Simulation summary

| formula | space group | system | functional | remark | result | measured |
|---|---|---|---|---|---|---|
| NiV9O15 | P-1 | (10-1) surface | DFT (r2SCAN) | - | surface energy per unit area 1.37 J/m^2 | - |
| NbWSi₃C₅ | P3m1 | neutral missing C atom (site 4 of 5), 40-atom cell | hybrid DFT (HSE06) | - | electronic density of states near the Fermi level (within about 0.4 eV) 0.187 states/eV per atom | - |
| L12 Pt3Ge | Pm-3m | - | vdW-DF-cx | - | lowest q = 0 optical phonon frequency ν_opt (minus sign if imaginary) 67.87 cm⁻¹ | - |
| 4H-germanium | - | - | DFT (PBEsol) | - | V/N 23.0 Å3/atom | Ge (Fd-3m): volume = 22.63 Å³/atom (298 K, diffraction) |
| lithium yttrium borohydride | P4̄2m | - | hybrid DFT (HSE06) | - | clamped-ion dielectric permittivity ε(∞) 2.49; refractive index 1.58; birefringence 0.071; reflectance in the transparent region below the gap 0.050; optical polarizability 16.4 Å³ per formula unit | - |
| film of BiNbO₄(110) on hexagonal BN(0001) | - | - | r2SCAN+rVV10 | - | work of interfacial separation 0.239 J/m^2; shortest interfacial contact distance 2.54 Å; potential step due to the interface dipole 0.0618 eV | - |
| BeAl₂SiN₄ | I4̄2m | - | DFT (r2SCAN) | - | N quadrupolar coupling constant C_Q (absolute value) 0.958 MHz; N NQR frequency ν_NQR (highest line) 0.864 MHz | - |
| Pr₂Nb₂O₇Cl₂ | C2/m | - | DFT (r2SCAN) | - | density of states effective mass for electrons 5.9 m_0; effective density of states in the conduction band at room temperature 3.6e+20 cm⁻³; CB1–CB2 separation 0.23 eV; hole effective mass 2.7 m_0; m_h* (DOS) 5.4 m_0; effective DOS N_v (T = 300 K) 3.1e+20 cm⁻³ | - |
| Mg₂InNbO₆ | R3 | - | DFT (r2SCAN) | signs depend on the cell's orientation | frequency-doubling coefficient d33 -6.14 pm/V; frequency-doubling coefficient d22 1.38 pm/V; frequency-doubling coefficient d31 -1.33 pm/V; frequency-doubling coefficient d11 0.90 pm/V | - |
| Ti2GeN | R-3m | - | DFT (r2SCAN) | - | electronic density of states near the Fermi level (within about 0.2 eV) 0.614 states/eV per atom; mean Fermi speed 4.159 10⁵ m/s | - |
| CaCu5-type SrPt₅ | - | - | PET-OMat-S (machine-learned potential) | without LO-TO splitting | maximum zone-center phonon frequency (no LO-TO splitting) 199 cm⁻¹ | - |
| V₂Rh₃Pd | Cmmm | - | DFT (r2SCAN) | - | real part of the relative permittivity at 633 nm -12; absorptive part ε_2 of the complex permittivity for 633 nm light 46 | - |
| Rb₄ScPu₃S₈ | R3̄m | - | r2SCAN+rVV10 shifted to the HSE06 gap | - | refractive index perpendicular to the c axis at 589 nm 2.76; n_c(589 nm) 2.20 | - |
| HgI₃ | C2 | - | r2SCAN+rVV10 | - | bulk modulus B 11 GPa | - |
| CaMn₂PN | Cmcm | - | DFT (r2SCAN) | - | theoretical electronic band gap 0.29 eV | - |
| PbCl2-type stannous chloride | - | on the r2SCAN+rVV10 structure | LC-ωPBE | - | theoretical electronic band gap 8.63 eV | band gap = 3.9 eV (300 K, diffuse reflectance) |
| SrYPt₂Ga₂ | P3̄m1 | - | DFT (r2SCAN) | metallic, and in good metals electrons carry most of the heat | ratio of bulk to shear moduli (K/G) 2.88; speed of longitudinal sound waves 3.69 km s⁻¹; transverse sound velocity 1.80 km s⁻¹; mean sound speed 2.02 km s⁻¹; Debye characteristic temperature 215 K; minimum lattice thermal conductivity κ_min 0.52 W/(m·K) | - |
| YZr₂B₆ | P6/mmm | - | optB86b-vdW | - | E_form -0.91 eV/atom | - |
| lead tellurite (110) | P4₁ | half a plane of Pb₂Te₂ termination above O, from the bulk band edges | hybrid DFT (HSE06) | - | CBM depth below vacuum 1.95 eV | - |
| film of MoP(0001) on RbSmO₂(0001) | - | - | r2SCAN+rVV10 | this method failed a lab check: work of separation | work of interfacial separation 0.67 J/m^2 | - |
| ordered AlSb₀.₁₂₅As₀.₈₇₅ | F4̄3m | - | Boltzmann equation in r2SCAN | - | highest-to-lowest directional ratio of lattice thermal conductivity κ_l at room temperature obtained by solving the BTE with r2SCAN force constants 1.00; lattice thermal conductivity along the least conductive direction at room temperature (BTE, r2SCAN) 57.05 W/(m·K); ⟨Γ/ω⟩ (phonon BTE, r2SCAN, 300 K) 0.28 %; average κ_L at room temperature (BTE, r2SCAN) 57.05 W/(m·K) | - |
| GeS(100)/AgAlSe₂(110) interface | - | - | r2SCAN+rVV10 with HSE06 band edges | - | band offset VBM(GeS) − VBM(AgAlSe₂) 0.95 eV; band offset CBM(GeS) − CBM(AgAlSe₂) 0.32 eV | - |
| Ca₂Co₃O₈ | P1̄ | at 300 K | r2SCAN+U | - | upper cut-off frequency enclosing 50% of the integrated spectral thermal conductivity κ(ω) for 100 nm grains 116 cm⁻¹; upper cut-off frequency enclosing 90% of the integrated spectral thermal conductivity κ(ω) for 100 nm grains 269 cm⁻¹ | - |
| BaAlNbO5 | C2/c | Er on Ba's site, in the growth that favours it most | r2SCAN with HSE06 band edges | further charges may be stable | energy of defect formation with the Fermi level at the gap centre -1.11 eV | - |